Values from experiment

[experimental] BaFeO3 (cubic perovskite, Pm-3m, Z = 1, powder): volume of the conventional unit cell = 62.57 Å³, or 12.51 Å³ per atom
[experimental] MgTiO3 (R-3, hexagonal axes, Z = 6, powder X-ray diffraction): volume of the conventional unit cell = 307.9 Å³, or 10.26 Å³ per atom
[experimental] C8H7CuIN3 (P-1, Z = 2, 298 K, diffraction): volume of the conventional unit cell = 473.1 Å³, or 11.83 Å³ per atom
[experimental] Ag3AsS3 (proustite, R3c, hexagonal axes, Z = 6): volume of the conventional unit cell = 870.9 Å³, or 20.74 Å³ per atom
[experimental] Y3Fe5O12 (Ia-3d, Z = 8, diffraction): volume of the conventional unit cell = 1895 Å³, or 11.84 Å³ per atom
[experimental] UGe3 (Cu3Au type, Pm-3m, 4 atoms per cell): volume of the conventional unit cell = 73.88 Å³, or 18.47 Å³ per atom
[experimental] YPtAs (AlB2-derivative, P63/mmc, 12 atoms per cell): volume of the conventional unit cell = 237.2 Å³, or 19.77 Å³ per atom
[experimental] SiO2 (α-cristobalite, P41212, 12 atoms per cell): volume of the conventional unit cell = 172.4 Å³, or 14.36 Å³ per atom
[experimental] TaSe2 (2H, P63/mmc, Z = 2): volume of the conventional unit cell = 129.5 Å³, or 21.58 Å³ per atom
[experimental] CuH12C3SN6O7 (Pbcn, Z = 4, diffraction): volume of the conventional unit cell = 1069 Å³, or 8.91 Å³ per atom
[experimental] C9H6O7Y (P-1, 46 atoms per cell, 293 K, diffraction): volume of the conventional unit cell = 502.9 Å³, or 10.93 Å³ per atom
[experimental] YbPt3 (Pm-3m, 4 atoms per cell, diffraction): volume of the conventional unit cell = 66.21 Å³, or 16.55 Å³ per atom
[experimental] Ca (β, bcc, Im-3m, 2 atoms per cell, high-temperature phase): volume of the conventional unit cell = 89.92 Å³, or 44.96 Å³ per atom
[experimental] Cs2V3O8 (P4bm, Z = 2, 294 K, diffraction): volume of the conventional unit cell = 480.3 Å³, or 18.47 Å³ per atom
[experimental] SnP (I4mm, 4 atoms per cell): volume of the conventional unit cell = 87.52 Å³, or 21.88 Å³ per atom
[experimental] HgSe (F-43m, 8 atoms per cell): volume of the conventional unit cell = 225.4 Å³, or 28.18 Å³ per atom